Computed values

## Ca2V(PO4)(P2O7) [P21/c]
r2SCAN+U results
V/N: 11.8 Å³/atom
expt.: volume 11.74 Å³/atom (296 K, diffraction)

## CaGa2MgPd2 [P-3m1, No. 164]
r²SCAN results
optical absorption per unit volume of a small spherical particle in water between 400 and 700 nm: 33 μm²/μm³
optical absorption per unit volume of a small spherical particle in water between 700 and 1350 nm: 3.3 μm²/μm³

## Cr2O6ScV [R3, No. 146]
r2SCAN+U results
bulk modulus: 217 GPa

## GeOs4P3Sr2 [Amm2, No. 38], at 9 GPa
r²SCAN results
V/N: 16.9 Å³/atom